First-principles data

Within DFT-HSE06, monoclinic ordered GeSe0.6Te0.4 (C2/m) (1.5 GPa) is found to have a calculated smallest direct gap of 0.412 eV.

The point defect Ga_i in monoclinic Ga7BN8 (Cm) was studied in r²SCAN with HSE06 band edges (remark: further charges may be stable), where its emission width at 300 K (hole capture at charge +2) equals 0.75 eV.

Within DFT-r2SCAN, monoclinic Li2MnTi2S6 (C2/m) is found to have a quadrupole coupling size (Mn) of 11.7 MHz, a highest NQR line (Mn) of 3.14 MHz, a field gradient Vzz (Ti) of -0.85 ×10²¹ V/m², a field gradient's asymmetry (Ti) of 0.68, a quadrupole coupling size (Ti) of 5.06 MHz and a highest NQR line (Ti) of 1.03 MHz.

monoclinic CsTlMnCl4(001) surface (P2_1/m) was studied in r²SCAN+U+rVV10, where its surface energy equals 0.20 J/m².

triclinic Ag3FeF8 (P1) was studied in r²SCAN+U, where its bulk modulus equals 34 GPa.

Within DFT-r2SCAN, rhombohedral La2Am (R-3m) is found to have a states at the Fermi level per eV per atom of its element (La 5d) of 0.79, a states at the Fermi level per eV per atom of its element (La 4f) of 0.090, a states at the Fermi level per eV per atom of its element (Am 6d) of 0.54 and a states at the Fermi level per eV per atom of its element (Am 5f) of 0.30.

Within DFT-r2SCAN, LaYCo8B2 (P6/mmm) is found to have a magnetisation of 0.66 T and a spin polarisation at Fermi level of -69 %.

Within DFT-r2SCAN, tetragonal Pd (I4/mmm) is found to have a permittivity at 633 nm (ε1) of -18 and a permittivity at 633 nm (ε2) of 14.

orthorhombic Ag3Te2Se (Immm) was studied in DFT-r2SCAN, where its wavelength (dip in reflectance) equals 450 nm and its reflectance (dip in reflectance) equals 3 %.

Recoil-free γ-ray resonance absorption by tin-119 in trigonal SrAl2Sn2 (P-3m1) was studied in DFT-r2SCAN, where its isomer shift against CaSnO3 or SnO2 (Sn) equals 1.85 mm/s, its quadrupole splitting (Sn) equals 0.20 mm/s, its field gradient Vzz (Sn) equals -2.38 ×10²¹ V/m² and its field gradient's asymmetry (Sn) equals 0.00.

orthorhombic SrPu2S4 (Cmcm) was studied in r²SCAN+rVV10, where its volume equals 25.7 Å³ per atom.

The (010) surface of TiAlV2C4 (C2/m) (5.9 Å film) was studied in DFT (LDA) (remark: doubtful: it includes the strain energy of another functional's geometry), where its surface energy equals 3.49 J/m².

orthorhombic Au4CuGa(010) surface (Cmmm) (16.3 Å slab) was studied in DFT-HSE06 (remark: doubtful: it includes the strain energy of another functional's geometry), where its surface energy equals 0.79 J/m².

Within r²SCAN+U, trigonal Mg2Mn2Ta2O9 (P-3c1) is found to have a gap slope with pressure of -36.7 meV/GPa, a calculated gap slope with log volume of 5.92 eV, a calculated least direct gap slope with log volume of 5.79 eV, a log moment slope with log volume of 0.12 and a hydrostatic bulk modulus of 161 GPa.

Within DFT-r2SCAN, pyrophanite (MnTiO3) (R-3) (remark: without LO-TO splitting) is found to have a highest zone-center phonon frequency of 668 cm⁻¹. Measurements on it find a highest zone-centre phonon of 684 cm⁻¹ (ilmenite, ceramic, 300 K, Raman spectroscopy).

TmCo3B2 (P6/mmm) was studied in DFT-r2SCAN (remark: 4f levels left out), where its calculated band gap equals 0.00 eV.